| Formula | Space group | System | experiment | Theory | Result |
|---|---|---|---|---|---|
| Y4Ga3Sn | Imm2 | Mössbauer signal from 119Sn nuclei | - | r2SCAN | Sn Mössbauer isomer shift with respect to CaSnO3 or SnO2 1.77 mm/s; Sn Mössbauer ΔEQ 0.88 mm/s; electric field gradient asymmetry η at the tin nucleus 0.24 |
| Sc4Cu3Ga | R-3m | - | - | r2SCAN | occupation n_4p per Ga atom 2.9; centre of gravity of the occupied Ga 4p states with respect to the Fermi energy -2.28 eV |
| TaTi3S4Se4 | P3m1 | - | - | rVV10 | lowest zone-center optical phonon frequency (negative if imaginary) 10.81 cm^-1 |
| FeNi | P63/mmc | - | - | HSE06 | calculated band-gap energy 0.00 eV |
| Li6MgTe4 | Fd-3m | - | - | r2SCAN+rVV10, without spin-orbit coupling, averaged at 300 K, over all directions | average effective mass of holes 0.92 mₑ |
| AgCrHfS4 | Imma | - | - | r2SCAN | Néel temperature 70 K; magnetic ordering temperature in the mean-field approximation 121 K; Weiss temperature θW 51 K; magnon bandwidth 39 meV; max. magnon speed 5.4 km s⁻¹; slowest magnon speed 3.4 km s⁻¹ |
| Rb2PbCdBr6 | Fm-3m | - | - | r2SCAN+rVV10 | valence-band separation Ev1 − Ev2 0.79 eV |
| AlB2-type magnesium diboride | P6/mmm | - | formation enthalpy -55.66 kJ/mol (calorimetry) | PET-OMAD-S (machine-learned potential) | E_form -0.14 eV per atom |